[HSE06] RbLi₆OsO₆ in R-3m, #166: calculated bandgap = 3.23 eV
[GAM] Ba₃PtO₄ in I4/mmm, #139: calculated bandgap = 1.94 eV
[r2SCAN+rVV10] NaAuThTe₃ in Cmcm, #63: calculated bandgap = 1.10 eV
[r2SCAN] B2 TiRu: calculated bandgap = 0.00 eV; vs experimental value: band gap 0 eV (B2, a metal, no gap)
[MS-B86bl] SrZrO3 in R3c, on the lattice of CaZrO3: calculated bandgap = 4.12 eV
[r2SCAN] post-perovskite CaTiO3 in Cmcm: calculated bandgap = 2.42 eV; vs experimental value: CaTiO3 (perovskite): band gap 3.5 eV (approximate value)
[HISS] MgTiCl₆ in R-3, #148: calculated bandgap = 3.77 eV
[HSE06] Ca3SiO in Imma: calculated bandgap = 0.59 eV; vs experimental value: band gap 0.87 eV (powder, diffuse reflectance)